With HSE, we obtain for tetraarsenic tetraselenide (space group P21/c, no. 14) a calculated least direct gap of 2.40 eV.
Calculations on RbCu(CO3)2 (space group R-3, no. 148) with HSE yield a calculated least direct gap of 2.08 eV.
Calculations on K3Sr2RuO6 (space group C2/m) with HSE yield a calculated least direct gap of 3.06 eV.
Calculations on NaAg2MnCl6 (space group P1) with HSE yield a calculated least direct gap of 0.45 eV.
With HSE, we obtain for C6H10ClN3 (space group C2/c, no. 15) a calculated least direct gap of 4.08 eV and a calculated band gap with spin-orbit coupling of 4.08 eV.
Calculations on ordered AuSe0.5S0.5 (space group Cm, no. 8) with HSE yield a calculated least direct gap of 1.63 eV, a calculated band gap with spin-orbit coupling of 0.55 eV and a calculated least direct gap with spin-orbit coupling of 1.57 eV.
With HSE, we obtain for Li3Pa3ZrSe8 (space group R-3m, no. 166) a calculated least direct gap of 0.17 eV.
With HSE, we obtain for SrFeRhO6 (space group P312, no. 149) a calculated least direct gap of 1.55 eV.
Calculations on ordered AgAlSe1.5S0.5 (space group C2, no. 5) with GW (G0W0 from r2SCAN) yield a calculated least direct gap of 2.81 eV, a quasiparticle weight at valence top of 0.77, a quasiparticle weight at conduction bottom of 0.81, a calculated band gap with spin-orbit coupling of 2.78 eV and a calculated least direct gap with spin-orbit coupling of 2.78 eV.
Calculations on RbHg3Cl7 (space group C2/m, no. 12) with HSE yield a calculated least direct gap of 3.57 eV, a calculated band gap with spin-orbit coupling of 3.45 eV and a calculated least direct gap with spin-orbit coupling of 3.56 eV.
With HSE, we obtain for La2MgTiO6 (space group P21/c) a calculated least direct gap of 5.01 eV.
Calculations on C19H13Cl2NO2S (space group P-1) with HSE yield a calculated least direct gap of 3.94 eV and a calculated band gap with spin-orbit coupling of 3.90 eV.
With HSE, we obtain for LuCoO2 (space group R-3m, no. 166) a calculated least direct gap of 1.96 eV.
Calculations on YBiO3 (space group C2/c, no. 15) with HSE yield a calculated least direct gap of 4.36 eV, a calculated band gap with spin-orbit coupling of 4.03 eV and a calculated least direct gap with spin-orbit coupling of 4.15 eV. Experimentally, YBiO3 (defective fluorite-type cubic, Fm-3m) has a smallest direct gap of 3.6 eV (film, spectroscopic ellipsometry and optical transmission).
Calculations on Tl2RuCl4F2 (space group C2/m, no. 12) with HSE yield a calculated least direct gap of 1.92 eV.
Calculations on Ra2AcIrO6 (space group C2/m, no. 12) with HSE yield a calculated least direct gap of 1.31 eV.